First-principles data

Calculations on trigonal NaAl2Ge2 (P-3m1, no. 164) with DFT-r2SCAN yield an atomic volume of 22.1 Å³ per atom.
With DFT (LDA), we obtain for rhombohedral CaCAs2 (R-3m, no. 166) an atomic volume of 28.1 Å³ per atom.
Calculations on tetragonal GdRu4Sn4Sb2 (I-42m, no. 121) with DFT-r2SCAN yield an atomic volume of 21.0 Å³ per atom.
With SCAN, we obtain for cubic trilithium antimonide (Li3Sb) (Fm-3m, no. 225) (at 1.5 GPa) an atomic volume of 16.8 Å³ per atom. When Li3Sb (Fm-3m) at ambient pressure is measured, the volume is 17.75 Å³/atom (diffraction).